DFT results

At the LDA level, GeC in Imm2 shows a calculated electronic band gap of 0.20 eV. At the HSE06 level, HgZn3Te2S2 in Cm shows a calculated electronic band gap of 1.13 eV. According to HSE06, Mg3SnSTe2Se in Cm has a calculated electronic band gap of 0.82 eV. According to r2SCAN, Hf2Fe3Sn in P63/mmc has a calculated electronic band gap of 0.00 eV. According to HSE06, CuGa2O(SeO3)3 in Pmna has a calculated electronic band gap of 3.41 eV. At the HSE06 with spin-orbit coupling level, Sb2SiTe4 in R-3m shows a calculated electronic band gap of 0.00 eV. At the LDA level, WMo2 in P4/nmm (at the lattice parameters of TaMo2) shows a calculated electronic band gap of 0.00 eV. At the r2SCAN+rVV10 level, Rb3Au4 in Cmcm shows a calculated electronic band gap of 0.00 eV. At the HSE06 level, AuSnSb2 in Cmmm shows a calculated electronic band gap of 0.00 eV. According to HSE06+D3, wurtzite CdTe in P63mc has a calculated electronic band gap of 1.72 eV. Experiment gives CdTe (P63mc) a band gap of 1.47 eV (film, UV-Vis absorption). At the r2SCAN level, TaSn in Pmm2 shows a calculated electronic band gap of 0.00 eV. At the HISS level, PrTlTe2 in R-3m shows a calculated electronic band gap of 0.00 eV.